Calculated properties

Formula; Symmetry; System; Theory; Remark; Result; measured
rhombohedral BaO3Ti; -; O_i; r2SCAN with HSE06 band edges; further charges may be stable; "zero phonon line (electron capture at charge +1) 3.01 eV; relaxation energy (electron capture at charge +1) 0.89 eV; mean phonon energy (electron capture at charge +1) 85 meV; lower bound on the Huang Rhys factor (electron capture at charge +1) 10.5; classical barrier to nonradiative capture (electron capture at charge +1) 1.26 eV; emission peak if radiative (electron capture at charge +1) 2.12 eV"; -
chalcopyrite As2MgSi; -; -; DD-r2SCANH with spin-orbit coupling; -; computed band gap 1.96 eV; optical gap 1.83 eV (at an unstated temperature)
LiCuP2N4; I-4; (112) surface; r²SCAN; may be polar; surface energy 2.13 J/m²; -
CuYZr2; Immm; -; r²SCAN; -; resistivity times mean free path along worst axis 19.6 ×10⁻¹⁶ Ω m²; -
Co2Hf2Sc3; C2/m; -; r²SCAN; -; sizes of spin moments (with spin-orbit coupling, Co) 0.75 μB; -
N3NpO11Rb; R-3c; -; r2SCAN+U; -; site moments (Np) 0.79 μB; -
CrFe3Nb2; R-3m; Vac_Fe×, 24-atom cell; GGA-PBEsol; -; "density of states within about 0.4 eV of the Fermi level 1.278 states/eV per atom; spin polarisation near the Fermi level -3.73 %; net spin moment of the cell 2.842 μB; largest spin moment on one atom 0.781 μB"; -
C2H6MnO6; P21/c; -; r2SCAN+U+rVV10 shifted to the HSE06 gap; -; "refractive index at long wavelengths 1.55; electronic permittivity 2.39; refractive index at 589 nm 1.56; birefringence at long wavelengths 0.078; birefringence at 589 nm 0.083; Abbe number 54"; -
pyroxene-type BiGaO3; -; mobile electrons; HSE06+SOC; -; "Seebeck coefficient at 900 K (doping 1e+18 per cm³) -515 μV/K; Seebeck coefficient at 900 K (doping 1e+19 per cm³) -319 μV/K; Seebeck coefficient at 900 K (doping 1e+20 per cm³) -142 μV/K"; -
BiCuIn; P63mc; -; HSE; without LO-TO splitting; highest zone-center phonon frequency 142 cm⁻¹; -
CdSeSnTe; P63mc; -; rVV10; -; lowest optical phonon at the zone centre (negative if imaginary) 12.05 cm⁻¹; -
M'-type O4TaY(010) surface; -; 2 O termination above Y, from the bulk band edges; HSE; -; surface electron affinity 2.96 eV; -
BaRu2Ge2; Fddd; +3% biaxial strain in the (010) plane, other dimensions held; r²SCAN; -; "mean distance to the nearest neighbour 2.655 Å; shortest distance from Ba to its first shell of neighbours 3.452 Å; longest distance from Ba to its first shell of neighbours 3.808 Å"; -
Au3SnSr; I4mm; -; r²SCAN; -; "states at the Fermi level per eV per atom of its element (Sr 4d) 0.46; states at the Fermi level per eV per atom of its element (Au 5d) 0.094; states at the Fermi level per eV per atom of its element (Sn 5s) 0.10; states at the Fermi level per eV per atom of its element (Sn 5p) 0.72"; -
As4In2MgSn; I-42m; Vac_As, in the growth that favours it most; r2SCAN+rVV10 with HSE06 band edges; further charges may be stable; "formation energy with Fermi level at valence band top (charge +3) 1.93 eV; formation energy with Fermi level at valence band top (charge +2) 1.74 eV; formation energy with Fermi level at valence band top (charge +1) 1.50 eV; formation energy with Fermi level at valence band top (charge 0) 2.28 eV; formation energy with Fermi level at valence band top (charge -1) 2.96 eV; formation energy with Fermi level at valence band top (charge -2) 4.47 eV"; -
GaNiO4Sc; Imma; at 600 K; r2SCAN+U; -; "lattice thermal conductivity (a) 13 W/(m K); lattice thermal conductivity (b) 14 W/(m K); lattice thermal conductivity (c) 12 W/(m K)"; -